When Li3Ga3As4O12 in I-43d is calculated with DFT-r2SCAN, the density is 3.56 g/cm³, the energy above competing phases is 69 meV/atom and the cohesive energy is 4.42 eV/atom.

When CaPd4InSn2 in R-3m is calculated with DFT-r2SCAN, the electrons per atom (filled shells, Sn 5s) is 1.4, the band centre from the Fermi level (filled shells, Sn 5s) is -7.80 eV, the electrons per atom (filled shells, Sn 5p) is 2.9 and the band centre from the Fermi level (filled shells, Sn 5p) is -3.34 eV.

In the lab, YPt2Si2 (P4/nmm) shows a band gap of 0 eV (a metal, no gap). When YPt2Si2 in I4/mmm is calculated with BEEF-vdW, the computed band gap is 0.00 eV.

In experiments on In2Te3 (F-43m), the electron mass is 0.7 m_e (300 K). We ran r2SCAN+rVV10 on In2Te3 in I4_1md and found that its electron effective mass is 0.44 m_e.

When the (010) surface plane of Y4C5 in Pbam (C-terminated, with Y, C and C beneath) is calculated with DFT-r2SCAN, the work function is 2.90 eV.

We ran DFT-r2SCAN on La3Au4In4 in Immm and found that its bulk modulus is 81 GPa.

When CaHfO3 in C2/m is calculated with DFT-PBEsol, the lowest optical phonon at the zone centre (negative if imaginary) is 111.7 cm⁻¹, the mean electronic relative permittivity is 3.950 and the long-wavelength refractive index (mean over directions) is 1.987.

When a H interstitial (H_i) in ordered Mg0.75Hg0.25Se in Pmn2_1 (in the growth that favours it most) is calculated with r2SCAN+rVV10 with HSE06 band edges (remark: further charges may be stable), the formation energy with Fermi level at valence band top (charge +1) is 0.02 eV and the formation energy with Fermi level at valence band top (charge -1) is 4.05 eV.

We ran LDA (VWN) on a substitutional Pd impurity at the Si site (Pd_Si) in Hf2Si in I4/mcm (1 in 8) and found that its density of states within about 0.4 eV of the Fermi level is 0.663 states/eV per atom.

We ran r2SCAN with HSE06 band edges on TiSn9O20 in C2/m (remark: only lower bounds) and found that its p type limit above valence band is 0.83 eV and its n type limit below conduction band is -1.54 eV.

We ran r2SCAN+U on Sc3VO6 in R-3 and found that its energy above hull is 3 meV/atom and its density is 4.07 g/cm³.

When amorphous Ge0.9Si0.1O1.71N0.19 on GaN is calculated with r2SCAN with hybrid band edges (remark: a learned potential made the glass; this method failed a lab check: barrier for electrons), the electron barrier is 1.049 eV.

We ran DD-RSH-CAM on a substitutional S impurity at the N site (S_N) in Zr3O3N2 in Cm (site 2a at 0.09 0 0.18) (remark: further charges may be stable) and found that its transition level above valence band (+1/0) is 4.34 eV and its transition level below conduction band (+1/0) is 0.25 eV.

We ran DFT-r2SCAN on Pd6Au2Ga in P4_2/mnm and found that its formation energy is -0.24 eV/atom.

When ScRh2Sn in Fm-3m is calculated with DFT-r2SCAN, the Curie temperature is 183 K, the mean field temperature is 243 K, the Curie Weiss temperature is 243 K and the magnon bandwidth is 627 meV.

We ran DFT (LDA) on Fe6GaTl in P4/mmm (+1.5% biaxial strain in the (001) plane, other dimensions held) and found that its magnetic moment is 1.72 μB/atom.